Simulation summary

formula  space group  system  functional  remark  result  experiment
Cd2HgS2Te  Cm  under an applied pressure of 1 GPa  LDA  -  computed band gap 0.2 eV  -
Al6PAs3Sb2  P3m1  -  PET-OMat-S (machine-learned potential)  -  lowest optical phonon at the zone centre (negative if imaginary) 35.19 cm⁻¹; mean lattice thermal conductivity at 300 K 22.96 W/(m K); lattice thermal conductivity across the c axis at 300 K 27.32 W/(m K); lattice thermal conductivity along the c axis at 300 K 14.23 W/(m K); mean lattice thermal conductivity at 300 K with a single isotope of each element 23.18 W/(m K)  -
LaYRh2  Amm2  -  r²SCAN  -  resistivity times mean free path along worst axis 54.4 ×10⁻¹⁶ Ω m²  -
C22H38F6MnN8O4P  P-1  -  r2SCAN+rVV10  -  effective density of valence states at 300 K 6.9e+20 per cm³; distance to the next valence band of its spin 0.31 eV; distance to the valence top of the other spin 0.33 eV  -
C8H12Ag2FeN4O2S2  P21/c  -  r2SCAN+rVV10  -  field gradient Vzz (Ag) -34.8 ×10²¹ V/m²; field gradient's asymmetry (Ag) 0.02; field gradient Vzz (Fe) 6.41 ×10²¹ V/m²; field gradient's asymmetry (Fe) 0.18; field gradient Vzz (O) 17.0 ×10²¹ V/m²; field gradient's asymmetry (O) 0.33  -
Li2SO4·H2O  P21  -  PBEsol  -  volume 10 Å³/atom  volume 10.33 Å³/atom (diffraction)
SrGa3Al9O19  P63/mmc  -  r2SCAN shifted to the HSE06 gap  -  refractive index at 589 nm (across c) 1.77; refractive index at 589 nm (along c) 1.76  -
Sc3Co2In4  P-6  -  r²SCAN  -  shear modulus 51.3 GPa; Young's modulus 128 GPa; Poisson ratio 0.24; density 6.86 g/cm³; hydrostatic bulk modulus 82.7 GPa; universal anisotropy index 0.35  -
amorphous Si-Ta-Y-O-N (cation ratio Si:Ta:Y = 67:24:9, N/(N+O) = 0.18)  -  -  HSE06  a learned potential made the glass  computed gap with tail states 3.787 eV  -
Pd9ZnBi2  P4/mmm  -  r²SCAN  -  colour CIELAB (L*) 85; colour CIELAB (a*) -2; colour CIELAB (b*) 2; colour CIELAB (C*) 3  -
Mg4RhBi  C2/c  -  r²SCAN  -  plasma frequency 2.39 eV; rms Fermi velocity 4.32 ×10⁵ m/s; resistivity times mean free path 40.4 ×10⁻¹⁶ Ω m²; lowest plasma frequency 1.81 eV; highest plasma frequency 2.96 eV; resistivity times mean free path along best axis 28.5 ×10⁻¹⁶ Ω m²  -
SrMgZn2Ge2  P-3m1  -  r²SCAN  -  reflectance (450 nm) 59 %; reflectance (550 nm) 56 %; reflectance (633 nm) 52 %; reflectance (650 nm) 51 %  -